First-principles data

In the lab, Re2P (Pnma) shows a bulk modulus of 304 GPa (powder). According to revTPSS, Re2P [Pnma] has a compression modulus of 331 GPa.
According to r2SCAN, intermetallic V2W2Mo5 [P-1] has a compression modulus of 267 GPa.
According to r2SCAN, CoPdCu3Zn3 [R3m] has a compression modulus of 146 GPa.
According to r2SCAN+rVV10, Pb2SeS [R-3m] has a compression modulus of 57 GPa.
At the r2SCAN level, Al2S3 [Cc] shows a compression modulus of 36 GPa.
At the r2SCAN level, intermetallic TaRhCu [Imm2] shows a compression modulus of 230 GPa.
At the EAM (force field) level, TaNi7 [P-6m2] shows a compression modulus of 183 GPa.
At the r2SCAN level, intermetallic LaMgRh [Pnma] shows a compression modulus of 71 GPa.
According to r2SCAN, intermetallic Sr2CaPd8Pt [R-3m] has a compression modulus of 113 GPa.
At the r2SCAN+rVV10 level, C26H38CuN4O8 [P1] shows a compression modulus of 14 GPa.
According to r2SCAN, the vanadium aluminum carbide V5Al2C3 [R-3m] has a compression modulus of 199 GPa.
At the MACE-MPA-0 (machine-learned potential) level, Ti6SeO5 [P-62m] shows a compression modulus of 188 GPa.